First-principles data

According to PET-OMat-S (machine-learned potential), ScMn₂ (#227) has a volume per atom of 14.0 Å³/atom. At the PBEsol level, Cu2CaGeTe4 (I-4) shows a volume per atom of 29.9 Å³/atom. At the PET-OMat-S (machine-learned potential) level, Ba3Sr3P3ICl2 (Cm) shows a volume per atom of 35.3 Å³/atom. At the r2SCAN level, PtZn4 (I4/m) shows a volume per atom of 14.0 Å³/atom. At the r2SCAN+rVV10 level, Cs₂Ag₂TiS₄ (#132) shows a volume per atom of 27.2 Å³/atom. In experiments on it, the volume is 27.35 Å³/atom (153 K, diffraction). According to r2SCAN, InBiO₄ (#63) has a volume per atom of 15.2 Å³/atom. According to r2SCAN, HfNbAs (#62) has a volume per atom of 17.9 Å³/atom. At the r2SCAN level, La₂NiAu₃Sn₄ (#115) shows a volume per atom of 23.6 Å³/atom. At the SCAN level, Sr₂CaS₃ (#164) shows a volume per atom of 26.0 Å³/atom. According to r2SCAN, Nb₄SiC₂As (#187) has a volume per atom of 14.2 Å³/atom. According to r2SCAN, Sr2Mg2P3 (C2/m) has a volume per atom of 24.1 Å³/atom. At the r2SCAN level, Pd₇Sc₂Nb₁₂Mo₈Se₈S₃₂ (#160) shows a volume per atom of 18.7 Å³/atom. At the TM level, indium(I) bromide (#63) shows a volume per atom of 30.4 Å³/atom. When InBr (Cmcm) is measured, the volume is 32.67 Å³/atom (diffraction). According to PBEsol, Ag5Sn (R32) has a volume per atom of 17.6 Å³/atom. At the r2SCAN level, BaNiRhZn (#160) shows a volume per atom of 22.1 Å³/atom. At the r2SCAN level, La₂CoRhN (#123) shows a volume per atom of 19.4 Å³/atom. At the SevenNet-l3i5+D3(BJ) (machine-learned potential) level, Sc2CI2 (R-3m) (started as C2/m) shows a volume per atom of 22.1 Å³/atom. According to PBEsol, TiRhCu (Cmcm) has a volume per atom of 13.5 Å³/atom. According to r2SCAN, CuIrO₂ (#166) has a volume per atom of 12.2 Å³/atom. At the GFN1-xTB (tight binding) level, ZrSi₄C₅ (#160) shows a volume per atom of 12.4 Å³/atom. At the PBEsol level, CaGaGe (#194) shows a volume per atom of 21.7 Å³/atom. Experimentally, it has a volume of 22.31 Å³/atom (diffraction). According to r2SCAN, La₂Zn₂BN₃ (#71) has a volume per atom of 15.7 Å³/atom. At the r2SCAN level, NaMgZnAlS₄ (#82) shows a volume per atom of 21.9 Å³/atom. According to r2SCAN+rVV10, PbIn2I2Br2 (C2/m) has a volume per atom of 37.3 Å³/atom. At the PBEsol level, Co₄HfGa₃ (#229) shows a volume per atom of 12.4 Å³/atom. According to r2SCAN+rVV10, NaBC (#194) has a volume per atom of 9.4 Å³/atom. At the r2SCAN level, Ca₂Rh₂Sn (#127) shows a volume per atom of 21.5 Å³/atom. At the r2SCAN level, Lu2Ta3N4 (P63/mmc) shows a volume per atom of 12.6 Å³/atom. At the r2SCAN level, ZnPuO₄ (#30) shows a volume per atom of 12.7 Å³/atom. At the r2SCAN+rVV10 level, Rb2SnAs2S6 (P-3) shows a volume per atom of 26.6 Å³/atom. According to r2SCAN+rVV10, LaCu₃O₂(CO₃) (#160) has a volume per atom of 15.9 Å³/atom. According to r2SCAN, hcp ruthenium (#194) has a volume per atom of 13.5 Å³/atom. In the lab, it shows a volume of 13.57 Å³/atom (diffraction).